| Formula | Symmetry | Theory | r2SCAN+SOC band gap [eV] | experimental value |
|---|---|---|---|---|
| Cd1 O1 | I4/m | r2SCAN + spin-orbit coupling | 0.61 | Cd1 O1 (phase not stated): band gap = 0.84 eV (100 K, indirect, thermoreflectance) |
| C7H11KO9S | P-1 | r2SCAN + spin-orbit coupling | 3.44 | - |
| C16H22Cl6F2N2Sn | P-1 | r2SCAN + spin-orbit coupling | 3.07 | optical gap = 4.24 eV |